As measured, ZnCo2O4 (spinel, Fd-3m, Z = 8) is found to have a volume of the unit cell of 521 Å³. As measured, C7H7F3NO3S (P-1, 44 atoms per cell, 173 K, diffraction) is found to have a volume of the unit cell of 478 Å³. As measured, EuNiO3 (Pnma, Z = 4, powder, 100 K, synchrotron X-ray diffraction) is found to have a volume of the unit cell of 217 Å³. CuCu3V4O12 (Im-3, 40 atoms per cell, polycrystal) was studied experimentally, and its volume of the unit cell equals 381 Å³. As measured, CuAl2 (CuAl2 type (tI12), I4/mcm, 12 atoms per cell) is found to have a volume of the unit cell of 179 Å³. As measured, EuBiW2O9 (Pnma, Z = 4, 293 K, diffraction) is found to have a volume of the unit cell of 727 Å³. As measured, CoPH4C5NO3 (P21/c, 60 atoms per cell, 173 K, diffraction) is found to have a volume of the unit cell of 659 Å³. PbBi4Te4S3 (trigonal, P-3m1, 12 atoms per cell) was studied experimentally, and its volume of the unit cell equals 360 Å³. As measured, SiI4 (Pa-3, 40 atoms per cell, diffraction) is found to have a volume of the unit cell of 1720 Å³. As measured, Cs3As (P63cm, 24 atoms per cell, 293 K, diffraction) is found to have a volume of the unit cell of 1120 Å³. ZnGa2Te4 (I-4, 14 atoms per cell) was studied experimentally, and its volume of the unit cell equals 415 Å³. Ba4SiAs4 (P-43n, Z = 8, diffraction) was studied experimentally, and its volume of the unit cell equals 2360 Å³. As measured, RhV3 (A15, Pm-3n, 8 atoms per cell) is found to have a volume of the unit cell of 110 Å³. CuGa2 (θ, tetragonal, P4/mmm, Z = 1) was studied experimentally, and its volume of the unit cell equals 47 Å³. NbCr2 (Fd-3m, 24 atoms per cell, diffraction) was studied experimentally, and its volume of the unit cell equals 339 Å³. As measured, C12H5Cl5 (P-1, 44 atoms per cell, 296 K, diffraction) is found to have a volume of the unit cell of 642 Å³. As measured, Ta4GaSe8 (F-43m, Z = 4, quoted from Ben Yaich et al.) is found to have a volume of the unit cell of 1120 Å³. Na2Sn(OH)6 (Na2Sn(OH)6 type, R-3, hexagonal axes, Z = 3) was studied experimentally, and its volume of the unit cell equals 437 Å³. ZnGa2Te4 (alloy, I-42m, Z = 2, 295 K, synchrotron powder X-ray diffraction) was studied experimentally, and its volume of the unit cell equals 414 Å³. Cs2NaGdBr6 (elpasolite (cubic K2NaAlF6 type), Fm-3m, 40 atoms per cell, powder X-ray diffraction) was studied experimentally, and its volume of the unit cell equals 1470 Å³. As measured, ZrSnPd (F-43m, Z = 4, diffraction) is found to have a volume of the unit cell of 253 Å³. NH4Br (γ, PH4I type (B10), P4/nmm, 12 atoms per cell, below about -40 C) was studied experimentally, and its volume of the unit cell equals 130 Å³. CsMoO2F3 (Imma, 28 atoms per cell, diffraction) was studied experimentally, and its volume of the unit cell equals 501 Å³. PuAl2 (Cu2Mg type, Fd-3m, 24 atoms per cell) was studied experimentally, and its volume of the unit cell equals 482 Å³.